{"formula": "NaLi2F3 (sodium lithium fluoride)", "sg": "Immm, #71", "xc": "DFT-PBEsol", "hole effective mass (harmonic mean over directions) [m₀]": 2.236, "VRH shear modulus G [GPa]": 37.21, "VRH Young's modulus [GPa]": 93.08, "ω_max(Γ) of the simulation cell [cm^-1]": 437.3, "isotropic Poisson ratio (VRH)": 0.251, "aggregate compressional wave velocity VP [km/s]": 6.428}
{"formula": "Mg6ZnSe7 (magnesium zinc selenide)", "sg": "R-3m, #166", "xc": "DFT-PBEsol", "hole effective mass (harmonic mean over directions) [m₀]": 0.646}
{"formula": "Pb3GaPO7", "sg": "P6_3mc, #186", "xc": "DFT (r2SCAN)", "remark": "doubtful", "hole effective mass (harmonic mean over directions) [m₀]": 1.441}
{"formula": "zinc-blende GaN", "sg": "F-43m", "xc": "DFT-PBEsol", "hole effective mass (harmonic mean over directions) [m₀]": 0.353, "VRH shear modulus G [GPa]": 106.4, "VRH Young's modulus [GPa]": 268.5, "elastic constant C11 [GPa]": 270.1, "elastic constant C12 [GPa]": 146.8, "elastic constant C44 [GPa]": 153.3, "measured": "C11 285 GPa (4.7 K, picosecond acoustics); GaN (F-43m): Young's modulus 293 GPa (film, Berkovich nanoindentation), C12 149 GPa (film, 515 nm, 295 K, surface Brillouin scattering), C44 157.7 GPa (film, 515 nm, 295 K, surface Brillouin scattering); GaN (P63mc): shear modulus 118 GPa; GaN (wurtzite, P63mc): hole mass 0.8 m_e (approximate)"}
{"formula": "AgNCO", "sg": "R3m", "case": "on the lattice of NaNCO", "xc": "DFT (r2SCAN)", "hole effective mass (harmonic mean over directions) [m₀]": 1.114}
{"formula": "3C-SiC", "sg": "F-43m, #216", "case": "-2.4% uniaxial strain along [110]", "xc": "DFT-PBEsol", "hole effective mass (harmonic mean over directions) [m₀]": 0.504, "strain energy Es [meV/atom]": 9.381, "σ_uniaxial (tensile > 0) [GPa]": -11.62, "measured": "unstrained SiC (3C, F-43m): hole mass 0.45 m_e"}
{"formula": "ZnTe", "sg": "F-43m", "case": "-0.5% biaxial strain in the (110) plane", "xc": "DFT-PBEsol", "hole effective mass (harmonic mean over directions) [m₀]": 0.186, "VRH shear modulus G [GPa]": 24.21, "VRH Young's modulus [GPa]": 63.13, "strain energy Es [meV/atom]": 0.762, "isotropic Poisson ratio (VRH)": 0.304, "measured": "unstrained ZnTe (F-43m): shear modulus 23.5 GPa, Young's modulus 61.1 GPa, Poisson's ratio 0.3 (isotropic average of measured elastic constants); unstrained ZnTe (zincblende, F-43m): hole mass 0.6 m_e"}
{"formula": "Hf2ZrSiO8", "sg": "I-4m2", "case": "-0.75% biaxial strain in the (001) plane", "xc": "vdW-DF-cx", "hole effective mass (harmonic mean over directions) [m₀]": 2.727}
{"formula": "Bi2VAsO8", "sg": "I-4, #82", "case": "+1.6% biaxial strain in the (110) plane", "xc": "DFT-PBE", "remark": "doubtful", "hole effective mass (harmonic mean over directions) [m₀]": 1.143}
{"formula": "monoclinic ZrO2", "sg": "P21/c", "case": "-1.5% biaxial strain in the (010) plane", "xc": "WC", "hole effective mass (harmonic mean over directions) [m₀]": 1.391}
{"formula": "ordered Mg0.5Zn0.5O", "sg": "P-4m2, #115", "case": "-1.6% biaxial strain in the (100) plane", "xc": "DFT-PBE", "hole effective mass (harmonic mean over directions) [m₀]": 0.829, "strain energy Es [meV/atom]": 4.342, "avg. in-plane stress (+ = tension) [GPa]": -3.350}
{"formula": "Cs2GeH6", "sg": "Fm-3m, #225", "xc": "DFT (r2SCAN)", "hole effective mass (harmonic mean over directions) [m₀]": 1.561}